compound; space group; case; functional; mean atomic volume [Å^3/atom]; lab value
SnHgLi2S2Te2; C2; -; PET-MAD-S 1.6 (machine-learned potential); 27.7; -
Rh6Mg5Sc; Cmmm; -; r²SCAN; 15.0; -
HfGa2ZnS6; C2/m; -; r²SCAN; 22.3; -
Ho2HfO2N2; Pbam; -; r²SCAN; 12.9; -
Ca5SrO6; C2/m; -; r²SCAN; 14.3; -
Ti3S; Cmcm; -; r²SCAN; 15.0; -
SbSiTe3; R-3; -; HSE06+D3; 29.8; -
Tl2MnSnS4; I-42m; -; PBEsol; 23.9; -
Ta3MoGa2C2; P3m1; -; r²SCAN; 14.0; -
SnZnTa4C2; P-6m2; -; r²SCAN; 15.0; -
ordered Cd0.8Zn0.2Se; R3m; -; r2SCAN+rVV10; 27.2; -
BaSr9Be4Ti2N12; P21/m; -; r²SCAN; 16.8; -
V3Si2O8; Pc; -; r2SCAN+U; 10.1; -
Ir2AlO6; P321; -; r²SCAN; 9.9; -
Ag2LiPS4; I-42m; -; PBEsol; 20.5; -
CuPd2V; P4/mmm; -; r²SCAN; 13.6; -
HfSe; P-6m2; -; r²SCAN; 19.3; -
La2Ni2Te; R-3m; -; r²SCAN; 25.1; -
KCN; C2/m; -; r²SCAN; 18.2; -
Ga6InAs6Sb; R3m; under an applied pressure of 2 GPa; PET-OMat-S (machine-learned potential); 24.7; -
Sc5SbTe5; C2/m; -; r2SCAN+rVV10; 27.0; -
MnGa2Al6; P-62m; -; r²SCAN; 15.6; -
Mg3[BPO4(OH)3]2·6H2O; P-1; -; r2SCAN+rVV10; 8.0; volume 8.28 Å³/atom (diffraction)
CaAg2Ge2; I4/mmm; +2% uniaxial strain along [110]; r²SCAN; 20.5; unstrained CaAg2Ge2 (I4/mmm): volume 20.49 Å³/atom (diffraction)